First-principles data

BaAg (space group No. 62); DFT (r2SCAN); unscreened plasma energy of free electrons 2.60 eV; least unscreened plasma energy over polarisations 2.41 eV; lowest plasmon 7.56 eV; plasmonic quality −ε1/ε2 at 633 nm 0.60; sunlight absorbed by an opaque piece 42 %; daylight through a 10 nm film 44 %
La6Pd2In (space group Immm); DFT (r2SCAN); electrons per atom (filled shells, La 5d) 2.1; band centre from the Fermi level (filled shells, La 5d) -1.45 eV; electrons per atom (filled shells, La 4f) 0.1; band centre from the Fermi level (filled shells, La 4f) -1.52 eV; electrons per atom (filled shells, Pd 4d) 9.1; band centre from the Fermi level (filled shells, Pd 4d) -3.65 eV
kesterite-type Cu2ZnSnS4, Cu vacancy (VCu), site 2c at 0 0.5 0.25; r2SCAN with HSE06 band edges; transition level above valence band (0/-1) 0.06 eV; transition level below conduction band (0/-1) 1.25 eV
GeO2 (space group No. 141); DFT-PBEsol; mean lattice thermal conductivity at 300 K 30.44 W/(m K); lattice thermal conductivity across the c axis at 300 K 31.14 W/(m K); lattice thermal conductivity along the c axis at 300 K 29.04 W/(m K); mean lattice thermal conductivity at 300 K with a single isotope of each element 31.35 W/(m K); vs measured: GeO2 (P42/mnm): thermal conductivity = 52.9 W/(m K) (film, 1100 nm, along c, 300 K, time-domain thermoreflectance)
Sc3RhZn2 (space group No. 65); DFT (r2SCAN); width of hyperbolic range 0.00 eV; mean interband ε2 from 800 to 2500 nm 27
Rb3SeS2 (space group No. 189); r2SCAN+rVV10; bulk modulus 18 GPa
RhPt2Bi4 (space group No. 12); DFT (r2SCAN); bulk modulus 88 GPa
SrPdWO6 (space group No. 149); r2SCAN shifted to the HSE06 gap; refractive index at long wavelengths 2.25; electronic permittivity 5.08; refractive index at 589 nm 2.38; birefringence at long wavelengths 0.264; birefringence at 589 nm 0.325; Abbe number 13
alpha-Ta2C, isolated Si solute atom; DFT (r2SCAN) (remark: it replaces C; with a chemical potential of -2.09 eV for the replaced atom); heat of solution from its element 2.05 eV
CaC2O4 (space group No. 53), F atom occupying an O lattice site (FO), site 4h at 0 0.47 0.18; r2SCAN with HSE06 band edges; zero phonon line (hole capture at charge 0) 2.67 eV; relaxation energy (hole capture at charge 0) 1.25 eV; mean phonon energy (hole capture at charge 0) 146 meV; lower bound on the Huang Rhys factor (hole capture at charge 0) 8.6; classical barrier to nonradiative capture (hole capture at charge 0) 0.41 eV; emission peak if radiative (hole capture at charge 0) 1.43 eV
BaMo2O5(SeO3)2 (space group No. 36); DFT (r2SCAN); strongest infrared line 567 cm-1; strongest infrared line's intensity 2395 km/mol; total infrared intensity 14496 km/mol; highest polar longitudinal frequency 986 cm-1
Ba2CrTaO6 (space group No. 194), at 600 K; r2SCAN+U; median free path (heat carriers) 26 nm; median speed (heat carriers) 3.1 km/s; median lifetime (heat carriers) 7.8 ps